Simulation summary

Compound  Space group  Case  expt.  Functional  Result
Cs3Mn4Fe2Sb6  C2/m  -  -  r2SCAN  formation enthalpy -0.34 eV/atom
MnPd<sub>3</sub>H  Pm-3m  transition: Curie  -  PBE force theorem, Monte Carlo  Curie temperature T<sub>C</sub> from force-theorem exchange parameters 271 K
3C-carborundum  -  ε_[110] = -2%, uniaxial  -  PET-MAD-S 1.6 (machine-learned potential)  E<sub>strained</sub> − E<sub>unstrained</sub> 5.755 meV atom⁻¹; uniaxial stress (tension positive) -8.936 GPa
chalcopyrite copper aluminium ditelluride  -  -  band gap = 2.06 eV, band gap = 2.06 eV  HSE06  calculated smallest direct gap 2.26 eV; calculated E<sub>g</sub>^SOC 2.05 eV
corundum-type dirhodium trioxide  -  -  -  r²SCAN+U  G-modulus 112 GPa; Young modulus 293 GPa
gamma-titanium monoaluminide  P4/mmm  under 6 GPa pressure  -  PET-OMat-S (machine-learned potential)  mean atomic volume 15.4 Å^3/atom
SrPt3P  P4mm  -  -  PBEsol  electrical resistivity of a square nanowire 8 nm wide at 300 K 29.8 μΩ cm
rock-salt PbSe  Fm-3m  -  volume = 28.45 Å³/atom (120 K, diffraction)  PBEsol  mean atomic volume 28.3 Å^3/atom
ScTiGe  I4/mmm  -  -  r2SCAN  formation enthalpy -0.78 eV/atom
BaGa2GeS6  P1  -  BaGa2GeS6 (trigonal, R3): band gap = 3.26 eV, density = 3.89 g/cm³ (X-ray density)  HSEsol  calculated smallest direct gap 3.81 eV; ρ<sub>calc</sub> 3.95 g/cm³; formation energy with respect to competing phases -6 meV atom⁻¹
MoSTe  -  two-dimensional structure, bilayer, 180° twist, S above a hollow site  -  optB88-vdW  bilayer E<sub>bind</sub> per unit area 0.390 J/m²
NaLi<sub>2</sub>Y<sub>3</sub>S<sub>6</sub>  C2/m  -  -  PBEsol  calculated VBM–CBM gap 1.94 eV